| Crystal | Symmetry | System | lab value | Method | Remark | Result |
|---|---|---|---|---|---|---|
| bixbyite-type Tm₂S₃ | - | - | - | DFT-r2SCAN | 4f moments left out | net magnetic moment μ 0.0 μB/atom |
| HfTi₇N₈ | Fm3̄m | - | - | DFT-r2SCAN | - | ħω_max 82 meV |
| CeCuPb | P6₃/mmc | - | - | DFT-r2SCAN | - | ħω_p 1.22 eV; square root of the mean-square Fermi velocity 3.21 ×10⁵ m/s; λ × ρ0 113 ×10⁻¹⁶ Ω m²; smallest principal plasma frequency 0.82 eV; Drude plasma energy (maximum over directions) 1.38 eV; resistivity–mean free path product along the best axis 91.8 ×10⁻¹⁶ Ω m² |
| Au₂InSbSe₄ | P1 | - | - | r2SCAN+rVV10 | - | Vzz(In) -12.3 ×10²¹ V/m²; electric field gradient asymmetry η at the indium nucleus 0.48; magnitude of e²qQ/h at the In site 230 MHz; highest NQR transition frequency for In 37.6 MHz; Vzz(Sb) -12.8 ×10²¹ V/m²; electric field gradient asymmetry η at the antimony nucleus 0.04 |
| InCrO₃ (1 2 1) surface | Pnma | - | - | DFT-r2SCAN | - | surface IP 5.2 eV |
| CsLiTeBr6 | P312 | - | - | PET-OMAD-S (machine-learned potential) | - | average volume per atom 38 Å^3/atom |
| Ba₂SrAl₂As₄ | C2/m | - | - | OFR2 | - | calculated band gap Eg 0.3 eV |
| AgCu₅Cl₁₂ | P1̄ | - | - | r2SCAN+U+rVV10 | - | Ag atomic magnetic moment μ(Ag) 0.38 μ_B |
| rutile-type NiF₂ | - | - | shear modulus 45.9 GPa (rutile, 300 K, Hill average from single-crystal elastic constants, ultrasonic pulse), Poisson's ratio 0.331 (rutile, 300 K, Hill average from single-crystal elastic constants, ultrasonic pulse), C11 145 GPa (300 K, ultrasonic pulse superposition), C12 110.4 GPa (300 K, ultrasonic pulse superposition), C13 90.9 GPa (300 K, ultrasonic pulse superposition) | DFT-HSE06 | - | shear modulus of a randomly oriented polycrystal 46.5 GPa; orientation-averaged Young's modulus 123 GPa; effective isotropic Poisson ratio 0.326; elastic modulus C11 144 GPa; elastic modulus C12 105 GPa; elastic modulus C13 88.7 GPa |
| Zn2Sn2SbP3 | C2 | at 300 K | - | r2SCAN+rVV10 | - | single-grain lattice thermal conductivity κl (a axis, 100 nm grain) 6.1 W/m-K; b-axis lattice thermal conductivity of a single 100 nm grain 6.5 W/m-K; c-axis κph within one 100 nm crystallite 7.0 W/m-K |
| Ba2Zn17 | R-3m | - | - | DFT-r2SCAN | - | real part of the relative permittivity at 633 nm -17; imaginary part of the dielectric function at 633 nm 35 |
| CsRbLi2HfSe4 | P2 | - | - | DFT-HSE06 | - | minimum optical phonon frequency ω_min at the Γ point (imaginary modes negative) 19.67 cm-1 |
| AlNiCu₂ | Pmm2 | - | - | MN12-SX | - | calculated band gap Eg 0.0 eV |
| Cu₂IrGa | F4̄3m | - | - | DFT-r2SCAN | - | average Bader charge of Cu 0.18 e; average Bader charge of Ir -0.99 e; average Bader charge of Ga 0.63 e |
| RbBi(SCN)4 | P21212 | - | - | DFT-r2SCAN | - | stiffness coefficient c11 17.7 GPa; stiffness coefficient c12 10.6 GPa; stiffness coefficient c13 5.8 GPa; stiffness coefficient c22 41.7 GPa; stiffness coefficient c23 0.4 GPa; stiffness coefficient c33 22.1 GPa |
| Na₂U₃Po₆ | C2/m | - | - | r2SCAN+rVV10 | - | ħω_p 1.94 eV; square root of the mean-square Fermi velocity 3.45 ×10⁵ m/s; λ × ρ0 47.4 ×10⁻¹⁶ Ω m²; smallest principal plasma frequency 0.36 eV; Drude plasma energy (maximum over directions) 2.37 eV; resistivity–mean free path product along the best axis 31.9 ×10⁻¹⁶ Ω m² |
| MgMnS2 | R3m | - | - | DFT-r2SCAN | - | net magnetic moment μ 0.0 μB/atom |
| Y2GeO5 | C2/c | - | Y2GeO5 (phase not stated): refractive index 1.848 | r2SCAN shifted to the HSE06 gap | - | refractive index at 589 nm for light polarized along b 1.82; refractive index along c* at a wavelength of 589 nm 1.84; refractive index na at 589 nm 1.85 |
| GdZnSbO | P4/nmm | - | - | DFT-r2SCAN | - | net magnetic moment μ 0.0 μB/atom |
| La₃NiSn | P6₃/mmc | - | - | DFT-r2SCAN | - | interband imaginary permittivity ε″ at 3 eV 16; interband imaginary permittivity ε″ at 5 eV 6.4 |
| amorphous 38.8Al₂O₃-45SiO₂-16.3Ta₂O₅ (mol%) | - | - | - | DFT-r2SCAN | a learned potential made the glass | formation energy per atom -3.003 eV/atom |
| Al6Si5 | R-3c | +2% uniaxial strain along [0001], other dimensions held | - | TPSS | - | harmonic mean of the directional hole effective masses 0.361 mₑ; E(ε) − E(0) 3.997 meV/atom; uniaxial stress σ (positive in tension) 3.332 GPa |
| Cs₃Tb₂DyS₆ | C2/m | Pm incorporated on the Tb sublattice | - | r2SCAN+rVV10 with HSE06 band edges | 4f levels left out | (+/0) charge transition level above the VBM 0.01 eV; (+/0) charge transition level below the CBM 2.98 eV |
| Rb₃NiO₂ | P4₂/mnm | - | - | r2SCAN+rVV10 | - | magnetisation μ0M 0.083 T |